Simulation summary

Experiment gives Zn0.40Cd0.60Te (alloy, F-43m) a band gap of 1.84 eV (film, 4.5 K, exciton photoluminescence plus binding energy). HSE06 hybrid DFT gives Cd3Zn2Te5 [R3m] (ε = +3% along [11-20], all other strain components zero) a calculated band gap of 1.45 eV.

HSE06 hybrid DFT predicts that Al on Hf's site next to Si on Hf's site in HfZrO4 [Pc] (an ordered alloy) has a metastable (-/2-) level relative to the valence band maximum of 5.40 eV and a metastable (-/2-) level's depth below the conduction band minimum of 0.18 eV.

r2SCAN meta-GGA gives Li2AuSn2 [I41/amd] a small-sphere absorption in water over the 400–700 nm range of 16 μm²/μm³ and a small-sphere absorption in water over the 700–1350 nm range of 10 μm²/μm³.

r²SCAN on a learned potential's paths predicts that migration of the O vacancy in CaCu2O4 [I41/a] (ion charge: -2, path: the easiest that leads in all three directions) has a migration barrier Em for 3D percolation of 1.43 eV.

r²SCAN+rVV10 predicts that a (01-1)-oriented surface of Co(C4H6N8)(N3)2 [P-1] (top layer HN3, then CHN3) has a μ_loc (topmost Co atoms) of 2.45 μB.

r2SCAN meta-GGA predicts that LiBr·H2O [Cmcm] has an average electron effective mass of 0.40 m₀.

Eliashberg theory (on r²SCAN's linear response, with PBEsol's spin-orbit correction) gives HfNb2C3 [P-3m1] an electronic heat capacity coefficient calculated with r2SCAN, after any correction for spin-orbit interaction of 6.10 mJ/(mol K²), a superconducting transition temperature from anisotropic Eliashberg theory in r2SCAN, including any correction for spin-orbit coupling of 7.0 K, an electron-phonon interaction constant λ of 0.69, a superconducting Tc within the isotropic approximation to Eliashberg theory of 7.2 K, a relative width of the superconducting gap distribution on the Fermi surface in r2SCAN, with any spin-orbit coupling correction of 19 % and a defect-free London length λL calculated with r2SCAN, including the spin-orbit correction if any of 48 nm.

r²SCAN with hybrid band edges gives a-Al0.5Ti0.5O1.5N0.17/ML WSe2 (remark: a learned potential made the glass; this method failed its lab check) a band offset CBM(insulator) − CBM(semiconductor) of 0.276 eV and a band offset VBM(semiconductor) − VBM(insulator) of 2.832 eV.